{"formula": "Li3ScBi2", "sg": "P-3m1", "xc": "r²SCAN", "compression modulus [GPa]": 43}
{"formula": "tin dichloride", "sg": "Pmn2_1, no. 31", "xc": "HSE", "computed band gap [eV]": 3.79, "observed": "SnCl2 (Pnma): band gap = 3.9 eV"}
{"formula": "LiGaAl2", "sg": "P4/mmm, no. 123", "xc": "r²SCAN", "computed band gap [eV]": 0.00}
{"formula": "white tin (elemental tin)", "xc": "GGA-PBEsol", "remark": "without LO-TO splitting", "highest Γ-point phonon frequency [cm^-1]": 132, "observed": "highest zone-centre phonon = 125.1 cm⁻¹ (beta-Sn, body-centred tetragonal, 300 K, Raman scattering)"}